Simulation summary

* Th₂ZrO₆ in Immm: HSE calculated band-gap energy 5.2 eV
* K₂MoO₄ in C2/m: PBE0@PBE calculated band-gap energy 6.9 eV
* Cd₂B₅O₉At·H₂O in P1: HSE calculated band-gap energy 3.5 eV
* BaSrZr₂O₆ in Pmma, (2,2) superlattice: HSE calculated band-gap energy 4.7 eV
* InS in P6₃/mmc, 2D sheet, 1-layer: PBE+D3(BJ)+SOC calculated band-gap energy 1.8 eV; vs observed: bulk InS (β, orthorhombic, Pnnm): band gap 2.07 eV (indirect)
* Ba₃LaAs₃ in R3c: DD-r²SCANH with spin-orbit coupling calculated band-gap energy 1.5 eV
* MgGa2Te4 in I-42m: DD-RSH-CAM with spin-orbit coupling calculated band-gap energy 1.4 eV
* Al2PSb in R3m, on the lattice of Al2PAs: r²SCAN+D4 calculated band-gap energy 0.0 eV
* Bi₂Mn₂Se₅ in P3̄m1: HSE calculated band-gap energy 1.6 eV
* BAs in P6̄m2, 2D sheet, 4-layer-thick film: HSE06@PBE calculated band-gap energy 1.0 eV; vs observed: bulk BAs (cubic, F-43m): band gap 1.81 eV
* BaGa3SCl3 in Pm-3m: HSE calculated band-gap energy 1.1 eV
* Re₆Co₆As in R3̄m: r²SCAN calculated band-gap energy 0.0 eV
* ordered In₀.₅Al₀.₅P in P3m1, +1.6% (0001) biaxial strain: GGA-PBE calculated band-gap energy 1.5 eV; vs observed: In0.5Al0.5P (alloy, F-43m): smallest direct gap 2.61 eV (film, 6e+17 carriers per cm³, p-type cladding layer in laser structure, photoreflectance)
* β-PtO₂: DD-r²SCANH with spin-orbit coupling calculated band-gap energy 1.4 eV; vs observed: PtO2 (P-3m1): band gap 1.8 eV (nanostructure, quoted from Jin et al.)
* cubic K₂SiF₆: HSE06@PBE calculated band-gap energy 9.9 eV; vs observed: optical gap 9.6 eV (powder, 7.3 K, exciton peak in synchrotron VUV luminescence excitation spectrum)
* MgSnO₂ in R3m, using the MgZnO₂ cell parameters: r²SCAN calculated band-gap energy 0.0 eV
* ThUIr₂Ge₄ in Immm: GGA-PBE calculated band-gap energy 0.0 eV
* NbCu in P6̄m2: BLYP calculated band-gap energy 0.0 eV
* KTlCl₂ in P4/mmm: r²SCAN+rVV10 calculated band-gap energy 2.9 eV
* Mg2AgAuSb2 in P-4m2: GGA-PBEsol calculated band-gap energy 0.0 eV
* monoclinic ZrO₂ in P2₁/c, (001) facet, film 7.8 angstroms in thickness: PBE0@PBE calculated band-gap energy 6.5 eV; vs observed: bulk ZrO2 (P21/c): band gap 5.3 eV
* SrAl₂Ge₂ in P3̄m1, using the CaAl₂Ge₂ cell parameters: RPBE calculated band-gap energy 0.0 eV
* Hf₂ZrWSi₄ in Pmmm, under 12 GPa: GGA-PBEsol calculated band-gap energy 0.0 eV
* CaTaF₇ in P2₁/m: HSE calculated band-gap energy 6.3 eV
* FeCoP in P6̄2m: GGA-PBE calculated band-gap energy 0.0 eV
* Sr₃O(O₂)₂ in I4/mmm: DD-r²SCANH with spin-orbit coupling calculated band-gap energy 5.2 eV
* ScOF in Pmmn: HSE calculated band-gap energy 6.5 eV
* ordered ZnS₀.₅Se₀.₅ in P4̄m2: PBE0@PBE calculated band-gap energy 3.5 eV
* Rb2HgF4 in P4/mmm: HSE calculated band-gap energy 3.9 eV
* LuB in Fm3̄m, non-spin-polarized: r²SCAN calculated band-gap energy 0.0 eV
* PbReO4Cl in Pmn21: HSE calculated band-gap energy 4.5 eV
* Tl₂SnCl₄F₂ in C2/m: r²SCAN+rVV10 calculated band-gap energy 3.3 eV